Computed values

crystal; symmetry; experiment; functional; volume [Å3/atom]
Ca₂Sc₂O₅; Pnma, #62; -; HSE06; 13.6
Ag₅PS₄Br₂; Amm2, #38; -; r2SCAN; 22.6
SrF₂; P6̄2m, #189; SrF2 (Fm-3m): volume = 16.26 Å³/atom (diffraction); r2SCAN; 14.5
Sc₃Zn; Pm3̄m, #221; -; PBEsol; 20.4